Computed values

orthorhombic Ni5Ga3 (No. 65), (010) facet, a half-occupied layer of Ni termination above Ga
functional: r2SCAN
surface energy γ: 1.86 J/m2

cubic CaAg (No. 221)
functional: r2SCAN
unscreened Drude ħω_p: 6.57 eV
position of the lowest plasmon resonance: 10.16 eV
−ε′/ε″ (633 nm): 1.1
opaque-surface solar absorptance α_sol: 29 %
T_vis of a 10 nm film: 51 %
mean imaginary part of the interband dielectric function from 800 to 2500 nm: 3.4

monoclinic Ca4Bi2O9 (No. 14)
functional: r2SCAN
formation energy from the elements: -2.26 eV per atom

orthorhombic Ca3CuGe2 (No. 62)
functional: r2SCAN
resistivity × MFP, worst axis: 73.4 ×10⁻¹⁶ Ω m²

orthorhombic Sr2SnS3 (No. 71)
functional: r2SCAN + SOC
a-axis electrical conductivity per relaxation time σ/τ of the undoped material at 900 K: 7.1e-05 ×10¹⁸ per Ω m s
intrinsic electrical conductivity in the b direction divided by the relaxation time at 900 K: 0.0031 ×10¹⁸ per Ω m s
intrinsic c-axis conductivity per unit relaxation time (σc/τ) at T = 900 K: 2.3e-05 ×10¹⁸ per Ω m s

monoclinic NaSb (No. 14)
functional: r2SCAN+rVV10
shear modulus of elasticity: 11.1 GPa
modulus of elasticity: 28.7 GPa
Poisson ratio: 0.30
volumetric mass density: 4.12 g/cm^3
bulk modulus: 23.6 GPa
universal anisotropy: 0.49
experimental value: density 4.03 g/cm³ (monoclinic, calculated from crystal structure)

hexagonal Zr6FeGa2 (No. 189), (10-10) facet, Zr termination above Ga
functional: r2SCAN
perpendicular relaxation of the outermost zirconium atoms away from the slab's central plane: -0.25 Å

orthorhombic LaMnGe (No. 59), up-up-down-down antiferromagnetic order
functional: AM05
electronic DOS in a window of about ±0.4 eV centered on the Fermi energy: 0.977 states/eV per atom
highest spin magnetic moment among all atomic sites: 2.407 μ_B
energy relative to the ferromagnetically initialized state: -30.02 meV per Mn atom
experimental value: LaMnGe (P4/nmm): ordered moment 3.58 μB (for Mn, 2 K, neutron powder diffraction)

K2MgPu2Se6 (C2/m)
functional: HSE06
computed E_gap: 1.32 eV

MgCdO2 (Cm), self-trapped electron
functional: r2SCAN
remark: no self-trapped carrier was found
energy gain upon self-trapping: 0.00 eV

triclinic CrW3O12 (No. 1), electron transport
functional: HSE06 + SOC
thermopower at 900 K for a doping level of 1e+18 cm⁻³: -820 uV/K
thermopower at 900 K for a doping level of 1e+19 cm⁻³: -622 uV/K
thermopower at 900 K for a doping level of 1e+20 cm⁻³: -424 uV/K
thermopower at 900 K for a doping level of 1e+21 cm⁻³: -225 uV/K

monoclinic Rb2PbNp2Se6 (No. 12)
functional: r2SCAN+rVV10
mean net atomic charge of Rb from Bader analysis: 0.81 e
mean net atomic charge of Pb from Bader analysis: 0.94 e
mean net atomic charge of Np from Bader analysis: 1.91 e
mean net atomic charge of Se from Bader analysis: -1.07 e